Computed values

According to r²SCAN, monoclinic MoCrMnO6 (space group C2/m) has a formation energy of -2.17 eV/atom. As measured, B3O3F3 (phase not stated) has a formation enthalpy of -2454 kJ/mol (298.15 K, solution calorimetry). According to r2SCAN+rVV10, hexagonal BOF (space group P63) has a formation energy of -2.73 eV/atom. According to GGA-PBEsol, LiMoO3 (space group Imm2) has a formation energy of -2.10 eV/atom. At the r²SCAN level, orthorhombic Be2MnB2 (space group Immm) shows a formation energy of 0.03 eV/atom. According to GGA-PBE, MnS4 (space group P1) has a formation energy of -0.34 eV/atom. At the r²SCAN level, Rb2ZrTe2Se (space group Cmc21) shows a formation energy of -1.33 eV/atom. According to r²SCAN, Ba2Si2HF (space group Amm2) has a formation energy of -1.33 eV/atom. At the r²SCAN level, Si (space group P6222) shows a formation energy of 0.25 eV/atom. According to r2SCAN+rVV10, tetragonal In2ZnBr4 (space group P42/mcm) has a formation energy of -0.82 eV/atom. According to GGA-PBEsol, trigonal Cr2VNbTi2N6 (space group P3m1) (SL with (m, n) = (1, 1)) has a formation energy of -1.22 eV/atom. According to r2SCAN+rVV10, rhombohedral Mg2PI (space group R-3m) has a formation energy of -0.94 eV/atom. Experimentally, LaP (NaCl type, Fm-3m) has a formation enthalpy of -72.2 kcal/mol. According to GGA-PBE, hexagonal LaP (space group P63/mmc) (treated as non-magnetic) has a formation energy of -1.38 eV/atom. Measurements on FeCl3 (trigonal, R-3) find a formation enthalpy of -397 kJ/mol. According to r2SCAN+rVV10, triclinic FeCl3 (space group P-1) has a formation energy of -1.11 eV/atom. According to HSE, orthorhombic CdCu2O2 (space group C222) has a formation energy of -0.63 eV/atom. At the GGA-PBE level, rhombohedral ZnCs4P2 (space group R-3m) shows a formation energy of -0.39 eV/atom. At the GGA-PBEsol level, BaCd3O4 (space group Pm-3m) shows a formation energy of -1.31 eV/atom. In experiments on VNaO3 (C2/c), the formation enthalpy is -2.38 eV/atom. At the r²SCAN level, rhombohedral VNaO3 (space group R-3c) shows a formation energy of -2.35 eV/atom. According to r2SCAN+rVV10, cubic SrTe3 (space group Pm-3n) has a formation energy of -0.74 eV/atom. According to r²SCAN, tetragonal V5B2As (space group I4/mcm) has a formation energy of -0.78 eV/atom. When SrI2 (Pbca) is measured, the formation enthalpy is -558.1 kJ/mol (298 K). At the r²SCAN level, orthorhombic SrI2 (space group Pbca) shows a formation energy of -1.95 eV/atom. According to GGA-PBE, tetragonal Pt3Nb (space group I4/mmm) has a formation energy of -0.66 eV/atom. According to r2SCANh, tetragonal BeZn2CdTe4 (space group I-42m) has a formation energy of -0.58 eV/atom. When Nb2O5 (phase not stated) is measured, the formation enthalpy is -1905 kJ/mol, or -2.821 eV/atom (298 K). According to r²SCAN, Nb2O5 (space group Fmm2) (no spin) has a formation energy of -2.87 eV/atom. At the GGA-PBEsol level, trigonal W2Ta (space group P-3m1) shows a formation energy of -0.09 eV/atom.